compound  symmetry  case  functional  remark  result  measured
AuSi  Cmcm  -  r²SCAN  -  optical absorption per unit volume of a small spherical particle in water between 400 and 700 nm 8.4 μm²/μm³; optical absorption per unit volume of a small spherical particle in water between 700 and 1350 nm 2.6 μm²/μm³  -
SrSnTe2  R-3m  -  r2SCAN+rVV10 shifted to the HSE06 gap  -  calculated absorption onset relative to the band gap 0.29 eV; direct-transition absorption onset at α = 10 × 10⁴ cm⁻¹ 2.27 eV; 589 nm absorption coefficient due to k-conserving transitions 3.6 per μm; η_max of an ideal 0.5 μm thick solar cell (direct transitions only) 21.6 %  -
cubic CuNi7  Fm-3m  -  r²SCAN  metallic, and in good metals electrons carry most of the heat  ratio of bulk to shear moduli (K/G) 2.23; compressional wave velocity 6.05 km s⁻¹; speed of sound (transverse waves) 3.20 km s⁻¹; Debye sound velocity vD 3.58 km s⁻¹; Debye temperature TD 485 K; κL,min 1.4 W/m·K  -
monoclinic YCBr  C2/m  -  r2SCAN+rVV10  -  yttrium 4d occupation number per atom 1.9; carbon 2p occupation number per atom 3.1; bromine 4p occupation number per atom 5.3; centroid of the occupied Br 4p PDOS (EF = 0) -4.49 eV  -
hexagonal CuBaAs  P-6m2  -  r2SCAN and r2SCAN+rVV10  -  ε∞ 12.0; ionic dielectric constant ε_ion 6.62; optical index n 3.47; optical birefringence 0.684; sub-gap reflectivity R 0.305; electronic polarizability αe 13.9 Å³ per formula unit  -
monoclinic ZnPt8Pd2  C2/m  -  r²SCAN  -  plasma frequency 3.60 eV; square root of the mean-square Fermi velocity 2.53 ×10⁵ m/s; resistivity–mean free path product (ρλ) 11.3 ×10⁻¹⁶ Ω m²; min. plasma freq. 3.23 eV; plasma frequency along the direction where it is highest 3.81 eV; ρλ along the most favorable axis 10.2 ×10⁻¹⁶ Ω m²  -
amorphous TiO2  -  Si on Ti's site  HSE  this method missed its lab check; a learned potential made the glass  site-to-site standard deviation of the vertical transition level (+1 → 0) relative to the valence band maximum 0.28 eV  -
trigonal CaSr2O3  P-3m1  +1% biaxial strain in the (0001) plane, other dimensions held  M06  -  calculated Eg (direct) 5.804 eV  -
dolomite-type MgSnB2O6  -  -  G0W0@r2SCAN (with r2SCAN's spin-orbit coupling added)  -  calculated lowest direct energy gap at the G0W0 level including spin–orbit interaction 7.10 eV; calculated G₀W₀+SOC gap difference Eg(direct) − Eg(fundamental) 0.07 eV  -
InNbO4  Cc  -  r2SCAN+rVV10  -  cell volume per atom 12.1 Å³ per atom  InNbO4 (P2/c): volume 11.96 Å³/atom (diffraction)
triclinic NaSi3BO8  P-1  -  r²SCAN  -  stiffness matrix element C33 119 GPa; stiffness matrix element C44 60.1 GPa; stiffness matrix element C66 39.5 GPa  -
AgBiS2  R-3m  Ag vacancy, in the growth that favours it most  r2SCAN with HSE06 band edges  -  formation energy in the 0 charge state with the Fermi level at the valence band maximum 0.43 eV; formation energy in the -1 charge state with the Fermi level at the valence band maximum 0.43 eV  -
monoclinic Al7YN8  Cm  Al(N) center, site 2a at 0.7 0 0.01  r2SCAN with HSE06 band edges  -  (0/+) CTL above the VBM 2.67 eV; (0/+) CTL below the CBM 1.86 eV; (-/0) CTL above the VBM 3.14 eV; (-/0) CTL below the CBM 1.39 eV; (2-/-) CTL above the VBM 3.65 eV; (2-/-) CTL below the CBM 0.88 eV  -
LaIrGe  Pnma  -  r²SCAN  -  unscreened Drude plasma energy 3.24 eV; minimum unscreened ħω_p over polarizations 3.06 eV; lowest plasmon energy ħω_pl 14.66 eV; solar absorptance αs (opaque) 44 %; daylight transmission at 10 nm thickness 31 %; width of the energy range where the principal components of Re ε differ in sign 0.00 eV  -
monoclinic AgCu2Mg8  C2/m  -  r²SCAN  -  enthalpy of formation -0.04 eV/atom  -
trirutile ZnSb2O6 (100)/tetragonal SnO2 (100) heterostructure  -  -  r2SCAN+rVV10 with HSE06 band edges  -  valence band offset (ZnSb2O6 relative to SnO2) -0.09 eV; conduction band offset (ZnSb2O6 relative to SnO2) -0.13 eV  -
orthorhombic TiInBa2S5  Cmc2_1  at 600 K  r2SCAN+rVV10  -  a-axis lattice thermal conductivity 1.2 W/m·K; lattice thermal conductivity κl in the b direction 0.62 W/m·K; lattice part of the thermal conductivity along c 0.76 W/m·K  -
IrTe2  P-3m1  -  r2SCAN+D4  -  energy of exfoliation 45.3 meV/Å^2; exfoliation energy E_exf (dispersion term omitted) 26.9 meV/Å^2  -
tetragonal RbCsH2  P4/mmm  +2.4% biaxial strain in the (110) plane, other dimensions held  GGA-PBEsol  -  strain energy Es 2.685 meV/atom; average of the two in-plane principal stresses (tension taken as positive) 0.780 GPa  -
orthorhombic Sn4AuSb  Cmcm  -  r²SCAN  -  bulk resistivity times mean free path along the axis where the product is largest 23.9 ×10⁻¹⁶ Ω m²  -
trigonal Cs2CmBr6  P-3m1  -  r2SCAN+rVV10  -  E_form (SOC) -1.812 eV/atom; electronic density of states N(EF) with SO coupling 0.61 per eV per atom  -
trigonal Pt2Sn3S7Se3  P3m1  -  r2SCAN+D3(BJ)  -  enthalpy of formation -0.50 eV/atom  -
monoclinic YPO4·2H2O  C2/c  n-type carriers  r2SCAN + spin-orbit coupling  -  peak relaxation-time-normalized power factor at 300 K 3.0 ×10¹⁰ W/(m K² s); peak relaxation-time-normalized power factor at 600 K 6.7 ×10¹⁰ W/(m K² s); peak relaxation-time-normalized power factor at 900 K 9.7 ×10¹⁰ W/(m K² s)  -
orthorhombic indium oxide chloride  Pmmn  -  r2SCAN+rVV10  without LO-TO splitting  highest optical phonon frequency at Γ 641 cm^-1  -
Na2Si3O7·H2O  P21/c  -  r2SCAN + spin-orbit coupling  -  valence-band spin splitting Δv 0.00 meV; spin-splitting parameter α of the valence band 0.00 eV Å; spin-splitting energy ΔE (CB) 0.00 meV; spin-splitting coefficient αCB 0.00 eV Å  -
monoclinic C6H6AgNO2  P2_1/c  -  r2SCAN + spin-orbit coupling  -  valence-band spin splitting Δv 0.00 meV; spin-splitting parameter α of the valence band 0.00 eV Å; spin-splitting energy ΔE (CB) 0.00 meV; spin-splitting coefficient αCB 0.00 eV Å  -
Zr2Pd3Ga4  Cmce  -  r²SCAN  -  absorptive part of the interband relative permittivity at 3 eV 12; absorptive part of the interband relative permittivity at 5 eV 10  -
tetragonal ruthenium tetraoxide  I-42m  at 6 GPa  HSE06+BSE  -  energy of the lowest optically active exciton 2.939 eV  -
amorphous Ga2O3  -  Cl(O) center  HSE  this method failed its lab check; a learned potential made the glass; only 3 of 6 sites gave a value  standard deviation of the (0/-1) trap level above EV among sites 0.45 eV  -
rhombohedral thallium bismuth disulfide  R-3m  F(S) center  HSE  -  (0/+) CTL above the VBM 0.83 eV; (0/+) CTL below the CBM 0.00 eV  -
orthorhombic Zn4Sr3Ba3  Amm2  -  r²SCAN  -  number of interstitial electrons per formula unit 0.37  -
monoclinic Pt2YB2  C2/c  -  r²SCAN  -  G-modulus 62.4 GPa; modulus of elasticity 168 GPa; Poisson's ratio 0.35; density 11.5 g/cc; incompressibility K 179 GPa; Ranganathan–Ostoja-Starzewski anisotropy index 0.78  -